Calculated properties

r2SCAN's bands fitted to HSE06's (with spin-orbit coupling) run on Cu₃TaPdTe₄ (space group P4̄3m), temperature: 300, bands: hse06, carriers: holes, doping: 19 finished: bandgap of the input band structure (HSE06 with SOC) = 1.45 eV
r2SCAN+rVV10 run on KPo (space group P6₃/mmc) finished: density = 4.67 g/cc, decomposition energy ΔE_d (compound minus competing phases) = 38 meV atom⁻¹, cohesive energy = 2.53 eV/atom, density of states at the Fermi energy = 0.57 per eV per atom
HSE06 hybrid DFT run on Sm₂BeB₂O₇ (space group P2₁2₁2₁) (remark: 4f moments left out) finished: magnetization M = 0.0 μ_B/atom
r2SCAN meta-GGA run on Rb2MoO3(SeO3) (space group Pnma) finished: volume = 17 Å3/atom; vs measured: volume = 17.39 Å³/atom (diffraction)
r2SCAN meta-GGA run on KLuS₂ (space group R3̄m) finished: conduction-band effective mass = 0.54 m_0
PBE+D3(BJ) run on BiSbTe₃ (space group Cm), 2D form, 2-layer-thick film finished: energy of cleavage = 0.5 J/m^2
r2SCAN+U run on Bi₂MnO₆ (space group P3̄1c) finished: density = 7.92 g/cc, decomposition energy ΔE_d (compound minus competing phases) = 36 meV atom⁻¹
self-consistent phonons (a learned potential corrected by r2SCAN+rVV10, on DFT's structure as the potential relaxed it when warm) run on MgBe₂Cl₆ (space group C2/c), temperature: 300 finished: lowest static phonon frequency in the supercell at 300 K (SCPH, r2SCAN-corrected potential) = 44 cm-1, lowest cell-doubling ω_static (SCPH, 300 K, r2SCAN-corrected MLP) = 44 cm-1, static frequency of the lowest Γ-point optical phonon at 300 K from SCPH with an r2SCAN-corrected potential = 73 cm-1, degree of anharmonicity at 300 K with zero-point vibrations included (SCPH, ML potential corrected to r2SCAN) = 0.28, V(300 K) from SCPH with an ML potential corrected to r²SCAN = 20.64 Å3/atom, vibrational free energy F_vib at T = 300 K (SCPH, r²SCAN-corrected ML potential) = 8.8 meV atom⁻¹
PBE+D4 run on 4H-GaSe, 2D form, 3-layer-thick film finished: energy of cleavage = 0.3 J/m^2
r2SCAN meta-GGA run on LaRh₂B₂C (space group I4/mmm) finished: density = 8.071 g/cc, mean nearest-neighbor separation = 1.949 Å, unit-cell parameter a = 3.884 Å, lattice parameter c = 10.32 Å, mean bond length between the Rh site and its 4 nearest neighbours = 2.221 Å; vs measured: a = 3.896, c = 10.247 Å (polycrystal, powder X-ray diffraction)
r2SCAN meta-GGA run on Mn2CoP2 (space group P42/nmc) finished: E_form = -0.6 eV/atom
r2SCAN+rVV10 run on ScHfZrCl₇ (space group C2) finished: calculated bandgap energy = 0.1 eV
r2SCAN meta-GGA run on Rb₂NiP₂ (space group Cmcm) finished: density = 3.59 g/cc, decomposition energy ΔE_d (compound minus competing phases) = -39 meV atom⁻¹, cohesive energy = 3.15 eV/atom
r2SCAN meta-GGA run on Li3MgPb4 (space group Im-3m) finished: magnetization M = 0.0 μ_B/atom
r2SCAN+rVV10 run on PbLu₂O₄ (space group Cmcm) finished: magnetization M = 0.0 μ_B/atom
r2SCAN meta-GGA run on BaAgGe3 (space group I4mm) finished: density = 6.67 g/cc, decomposition energy ΔE_d (compound minus competing phases) = 46 meV atom⁻¹, cohesive energy = 3.65 eV/atom, density of states at the Fermi energy = 0.22 per eV per atom